{"formula": "manganese palladium antimonide MnPd15Sb4", "sg": "P4/mmm", "xc": "DFT (r2SCAN)", "V/N [A^3/atom]": 16}
{"formula": "Bi1 In2 O6 Sb1", "sg": "R3", "xc": "DFT (r2SCAN)", "V/N [A^3/atom]": 15}
{"formula": "B2S3 (boron sulfide)", "sg": "Cmc21", "case": "+1% uniaxial deformation along [100]", "experiment": "unstrained B2S3 (P21/c): volume = 20.04 Å³/atom (diffraction)", "xc": "DFT (r2SCAN)", "V/N [A^3/atom]": 14}
{"formula": "GaSb2SeS3Cl", "sg": "P21/m", "xc": "r²SCAN+rVV10", "V/N [A^3/atom]": 26}
{"formula": "Zn3Ti2Se3S4", "sg": "P-3", "xc": "DFT (r2SCAN)", "V/N [A^3/atom]": 23}
{"formula": "As1 Bi1 O6 Sr1", "sg": "P312", "case": "ε_biax = +2.4% in the (0001) plane", "xc": "DFT (r2SCAN)", "V/N [A^3/atom]": 15}
{"formula": "barium lanthanum manganese selenide BaLa2MnSe5", "sg": "I4/mcm", "xc": "r²SCAN+rVV10", "V/N [A^3/atom]": 27}
{"formula": "S2 Se2 Sn1 Zr1", "sg": "Cm", "xc": "r²SCAN+D3(BJ)", "V/N [A^3/atom]": 25}